DFT results

Crystal, Symmetry, Theory, Result, lab value
ErBi2O4Cl, "P4/mmm, #123", DFT-r2SCAN, volume 16.5 Å³ per atom, volume = 16.37 Å³/atom (diffraction)
Hf2Zr2VMoNi2, "I4mm, #107", PET-OMat-S (machine-learned potential), E_f -0.20 eV per atom, -